DFT results

Crystal	Space group	System	Method	Remark	Result	observed
InKTe$_2$	I4/mcm	-	derived from AMSET without the carriers' screening of phonons (r2SCAN's bands fitted to HSE06's, with spin-orbit coupling), and from the phonons' Boltzmann equation (r2SCAN+rVV10)	-	dimensionless figure of merit at 600 K, optimised over electron concentration, with the phonon thermal conductivity scaled from 300 K 0.365	-
tetragonal InTe$_2$Tl	-	300 K	r2SCAN+rVV10	-	lattice component of thermal conductivity (κ$_l$) 0.53 W/m·K; κ$_L$ (isotopically pure) 0.54 W/m·K; κ$_{ph}$ with boundary scattering for 100 nm grains 0.47 W/m·K; lattice thermal diffusivity 0.43 mm²/s; ρc_v 1.24 MJ/(m³ K); anharmonic phonon linewidth as a percentage of phonon frequency (weighted by heat capacity) 6.1	thermal conductivity 0.5 W/(m K) (295 K)
Ga$_2$PtSc$_6$	Immm	-	DFT-r2SCAN	-	D(E$_F$) 0.59 per eV per atom	-
MnO$_6$SiZn$_2$	P2$_1$	-	r2SCAN+U shifted to the HSE06 gap	-	calculated onset–gap separation (E$_{onset}$ − E$_{gap}$) 0.02 eV; photon energy hν at the 10 per micron onset of direct absorption 3.53 eV; α$_{direct}$ at λ = 589 nm 0.00 per μm; theoretical maximum power conversion efficiency of a 0.5 μm thick solar cell from direct absorption 9.0 %	-
HfNiSi	I4/mmm	-	DFT-HSE06	-	density of states within about 0.2 eV of the Fermi energy 0.470 states/eV per atom	-
Au$_2$Cu$_3$Ni	Cmmm	-	DFT-r2SCAN	-	product of resistivity and electron mean free path along the least favourable axis 12.2 ×10⁻¹⁶ Ω m²	-
V6PtAl	Pm-3	-	DFT-r2SCAN	-	bulk modulus K 178 GPa	-
GeSbTa	P4/nmm	-	DFT-PBEsol	-	atomic volume 18.7 Å³ per atom	-
periclase (MgO)	-	complex of a boron-for-magnesium substitution and a boron-for-magnesium substitution (B$_{Mg}$–B$_{Mg}$)	DFT-r2SCAN	-	metastable (+2/+1) charge transition level above the VBM 3.63 eV; metastable (+1/0) charge transition level above the VBM 2.14 eV	-
Ti4C3P	R-3m	-	DFT-r2SCAN	-	avg. Im ε$_{inter}$ for λ from 800 to 2500 nm 25	-
ordered W$_{0.5}$Mo$_{0.5}$S$_{1.5}$Se$_{0.5}$	P2/m	2D sheet, 1-layer slab	DFT (LDA)	doubtful	hole effective mass (harmonic mean over directions) 0.471 m₀	-
4H-SiC	P63mc	vacancy of C next to interstitial H	DFT-HSE06	shallow levels aren't counted	highest charge state in which the defect is stable 3 e; most negative stable charge state -1 e	-
AuSbSr$_2$	Amm2	-	PET-OMAD-S (machine-learned potential)	-	lowest optical phonon frequency at Γ (imaginary shown as negative) 56.61 cm⁻¹	-
Lu3Pt4	R-3	-	DFT-r2SCAN	-	lutetium 5d occupation number per atom 2.1; DOS-weighted average of E − E$_F$ over occupied Lu 5d states -3.36 eV; lutetium 4f occupation number per atom 14; DOS-weighted average of E − E$_F$ over occupied Lu 4f states -4.76 eV; platinum 5d occupation number per atom 9.0; DOS-weighted average of E − E$_F$ over occupied Pt 5d states -3.37 eV	-
BaHLi$_2$Sb	Cmcm	-	DFT-r2SCAN	-	barium 5p occupation number per atom 6.0; DOS-weighted average of E − E$_{VBM}$ over occupied Ba 5p states -14.05 eV; antimony 5s occupation number per atom 1.7; DOS-weighted average of E − E$_{VBM}$ over occupied Sb 5s states -8.58 eV; antimony 5p occupation number per atom 5.0; DOS-weighted average of E − E$_{VBM}$ over occupied Sb 5p states -1.69 eV	-
Co$_5$LiS$_8$	F$\bar{4}$3m	-	DFT-r2SCAN	-	magnetic polarization J 0.11 T; spin polarisation at the Fermi level 85 %	-
Ga$_3$O$_{14}$SbSi$_2$Sr$_3$	P321	oxygen-site vacancy (V$_{O}$), 6g site at (0.09, 0.22, 0.77)	r2SCAN with HSE06 band edges	further charges may be stable; From another starting structure this defect rearranged the whole cell, so a lower form exists, its energies are upper limits, and its levels may be wrong	(+2/0) charge transition level above the VBM 2.60 eV; (+2/0) charge transition level below the CBM 2.91 eV	-
BiRhSn	F$\bar{4}$3m	-	DFT-HSE06	-	calculated energy band gap 0.00 eV	-
Ni$_5$Zn	Cmmm	-	DFT-r2SCAN	-	reflectivity at 450 nm 62 %; reflectivity at 550 nm 66 %; reflectivity at 633 nm 69 %; reflectivity at 650 nm 69 %	-
CoNi$_6$Zr$_2$	C2/m	-	DFT-r2SCAN	-	first-neighbor distance r(Co–Ni) 2.34 Å; d$_{NN}$(Ni–Ni) 2.34 Å; first-neighbor distance r(Zr–Ni) 2.70 Å	-
CsBaUCl6	P-31c	-	r2SCAN+U	-	magnitude of the spin contribution to the uranium magnetic moment in the presence of SOC 2.62 μ_B; net μ$_{spin}$ (SOC) 2.90 μB per formula unit	-
CdMgY$_6$Zn$_4$	P4/mmm	-	DFT-r2SCAN	-	lowest optical phonon frequency at Γ (imaginary shown as negative) 43.51 cm⁻¹	-
pyroxene CaGe$_2$O$_6$Zn	-	300 K	DFT-r2SCAN	-	a-axis lattice thermal conductivity of a single 100 nm grain 2.8 W/m·K; b-axis lattice thermal conductivity of a single 100 nm grain 2.4 W/m·K; phonon thermal conductivity in the c direction inside one 100 nm grain 4.2 W/m·K	-
C$_{18}$H$_{14}$MnN$_8$O$_4$	P$\bar{1}$	-	r2SCAN+rVV10	-	width of the fully spin-polarized energy window below the VBM 0.80 eV; opposite-spin CBM relative to the overall CBM 0.24 eV	-
C$_2$SiTi$_3$	P6$_3$/mmc	-	BEEF-vdW	-	ΔH$_f$ -0.81 eV/atom	-
orthorhombic-I O$_2$Zr	Pbca	-	DFT-r2SCAN	-	elastic modulus c$_{11}$ 379 GPa; elastic modulus c$_{12}$ 187 GPa; elastic modulus c$_{13}$ 168 GPa; elastic modulus c$_{22}$ 286 GPa; elastic modulus c$_{23}$ 94.7 GPa; elastic modulus c$_{33}$ 365 GPa	-
CaF	P4/nmm	-	r2SCAN+rVV10	-	absorption cross section per unit volume of a small sphere in water from 400 to 700 nm 32 μm²/μm³; absorption cross section per unit volume of a small sphere in water from 700 to 1350 nm 30 μm²/μm³	-
CrPO4·H2O	C2/c	-	r2SCAN+U	-	calculated min. direct gap 2.46 eV	-
NiPS$_3$	R$\bar{3}$	-	r2SCAN+rVV10	-	energy above the ground-state hull 0.0 meV atom⁻¹; crystal binding energy relative to isolated atoms 3.96 eV/atom; theoretical density 3.33 g/cm^3	-
Nb$_3$Sc$_2$Si$_4$	Pnma	-	DFT-r2SCAN	metallic, and in good metals electrons carry most of the heat	Pugh's ductility index (B/G) 1.49; compressional wave velocity 7.45 km/s; transverse elastic wave velocity v$_t$ 4.43 km/s; average sound velocity 4.91 km/s; θ$_D$ 570 K; minimum phonon thermal conductivity 1.4 W/m·K	-
GaHg$_2$Mg$_5$	I4/mcm	(111) surface plane	DFT-r2SCAN	-	specific surface energy 0.70 J/m^2	-
Cs2PdBr3F	Amm2	-	r2SCAN+rVV10	-	ΔH$_f$ -1.62 eV/atom	-